UB2 (P6/mmm): theory against experiment

Heat capacity at 300 K: calculated: r²SCAN, quasi-harmonic to first order, at constant pressure, with the electrons' part, if any 52.8 J/(K mol UB2) | expt.: 13.693 cal/(mol K) (heat capacity, 298 K); 55.77 J/(mol K) (heat capacity, 298 K); 55.35 J/(mol K) (heat capacity, 298.15 K, low-temperature calorimetry)
Lattice constant a: calculated: RPBE 3.105 Å; DFT-HSE06 3.1 Å; optB86b-vdW 3.079 Å; optB88-vdW 3.091 Å; PBE+D3 3.048 Å; DFT-PBE 3.085 Å; PBE0 3.105 Å; revTPSS 3.06 Å; vdW-DF-cx 3.072 Å; DFT-PBEsol 3.054 Å; DFT (LDA) 3.027 Å; DFT-r2SCAN 3.077 Å; MS2 3.031 Å; HSE06+D3 3.04 Å | expt.: 3.131 Å (hexagonal, B-poor); 3.136 Å (AlB2 type); 3.14 Å (hexagonal); 3.131 Å (AlB2 type)
Cohesive energy: calculated: DFT-r2SCAN 6.55 eV/atom; DFT-PBE 6.85 eV/atom; r²SCAN+rVV10 6.8 eV/atom | expt.: 430.3 kcal/mol, or 6.22 eV per atom (derived from the formation enthalpy)
Shear modulus: calculated: DFT-r2SCAN 214 GPa; DFT-PBEsol 230 GPa | expt.: 145.5 GPa (polycrystal, resonant ultrasound)
Debye temperature: calculated: DFT-r2SCAN 594 K | expt.: 490.4 K (polycrystal, from elastic constants, resonant ultrasound)
Formation energy: calculated: MACE-MPA-0 (a learned potential that was trained on PBE), at its own relaxed structure and not DFT's -0.587 eV/atom; r²SCAN+D4 -0.618 eV/atom; DFT (LDA) -0.558 eV/atom; BEEF-vdW, with its ensemble's spread -0.614 eV/atom; MS2 -0.531 eV/atom; r²SCANh -0.653 eV/atom; DFT-HSE06 -0.698 eV/atom; RPBE -0.593 eV/atom; DFT-PBE -0.587 eV/atom; RPA, on the r²SCAN structure -0.63 eV/atom; DFT-PBEsol -0.587 eV/atom; optB86b-vdW -0.607 eV/atom; PBE0 -0.716 eV/atom; DFT-r2SCAN -0.597 eV/atom | expt.: -39.3 kcal/mol, or -0.568 eV/atom (formation enthalpy, 298 K); -164.5 kJ/mol, or -0.5683 eV/atom (formation enthalpy, 298 K); -161.6 kJ/mol, or -0.5583 eV/atom (formation enthalpy, 298 K); -164.43 kJ/mol, or -0.56807 eV/atom (formation enthalpy, 298 K)
Volume: calculated: PBE0 11.15 Å³/atom; r²SCAN+D4+SOC 10.92 Å³/atom; BLYP 11.62 Å³/atom; DFT-PBEsol 10.73 Å³/atom; optB88-vdW 11.19 Å³/atom; HSE06+D3 10.59 Å³/atom; r²SCAN+rVV10 11.06 Å³/atom; rev-vdW-DF2 10.98 Å³/atom; DFT (LDA) 10.53 Å³/atom; DFT-HSE06 11.12 Å³/atom; DFT-PBE 11.04 Å³/atom; PBE+D3 10.7 Å³/atom; rVV10 11.35 Å³/atom; DFT-r2SCAN 11.14 Å³/atom | expt.: 11.28 Å³/atom (diffraction)
Lattice constant c: calculated: vdW-DF-cx 4.004 Å; BLYP 4.123 Å; DFT-HSE06 4.007 Å; revPBE 4.029 Å; DFT-r2SCAN 4.022 Å; PBE0 4.007 Å; DFT-PBEsol 3.979 Å; DFT-PBE 4.012 Å; vdW-DF3-opt2 4.016 Å; B3LYP 4.092 Å; PBE+D3 3.99 Å; r²SCAN+D4 4.038 Å; r²SCAN0 4.012 Å; DFT (LDA) 3.979 Å | expt.: 3.987 Å (AlB2 type); 3.989 Å (hexagonal, B-rich); 3.989 Å (diffraction)
Band gap: calculated: DFT-r2SCAN 0.00 eV; DFT-HSE06 0.00 eV; PBEsol+SOC 0.00 eV; DFT-PBE 0.00 eV; HISS 0.00 eV; r²SCAN+D4+SOC 0.00 eV; OFR2 0.00 eV; DFT-PBEsol 0.00 eV | expt.: 0 eV (a metal, no gap)